formula & space group & measured & theory & bulk modulus [GPa] \\
\hline
CoPtZnO₄ & #74 & - & PET-OMat-S (machine-learned potential) & 134 \\
Cr₂GaC & #194 & bulk modulus 188 GPa (powder, synchrotron XRD in a diamond anvil cell to 50 GPa) & revPBE & 153 \\